- Cu3GeSe4 [I-42m, No. 121], (1 1 2)-oriented surface: r²SCAN specific surface energy 0.49 J/m^2
- K2TbDyTe4 [P2/m, No. 10]: r2SCAN+rVV10 effective mass of electrons along the crystallographic b axis 0.41 mₑ, effective electron mass at 2° to the a direction 0.42 mₑ, electron effective mass at 2° from c* 0.74 mₑ
- AlB2-type YSi2(10-11)/AlB2(0001) stack: r2SCAN+rVV10 work of separation W_sep 2.15 J/m^2, shortest film–substrate distance 2.03 Å, ΔΦ (film relative to the substrate) -1.88 eV
- Lu3NiGa5 [P-62m]: r²SCAN intrinsic resistivity at 300 K 28.0 μΩ-cm
- Hf2CrN [R-3m, No. 166]: HSE formation energy from the elements -0.73 eV/atom
- YScNi2Al [Imm2, No. 44], (0 0 1)-oriented surface, Y termination above Ni2Al: r²SCAN vacuum work function 2.37 eV
- CeOs4P12 [Im-3]: r²SCAN V/N 15.6 Å3/atom
- NaBaP [P-62m, No. 189], at T = 300 K: r2SCAN+rVV10 median phonon mean free path for heat conduction 31 nm, median heat-carrier speed 2.2 km s⁻¹, median phonon lifetime (heat-carrying modes) 13 ps
- AgIn4AlSe8 [P-42m]: r2SCAN+rVV10 in-plane (ab) hole effective mass 0.89 mₑ, hole effective mass along the c axis 36 mₑ
- MnSeO4 [Cmcm, No. 63], -0.75% (001) biaxial strain: r²SCAN V/N 13.1 Å3/atom; vs measured: unstrained MnSeO4 (Pnma): volume 13.39 Å³/atom (diffraction)
- Zr30PtSn18Si5 [R-3m]: r²SCAN rigidity modulus 77 GPa, Young's modulus 189 GPa
- NbRuNiAl [F-43m, No. 216]: HISS calculated electronic band gap 0.00 eV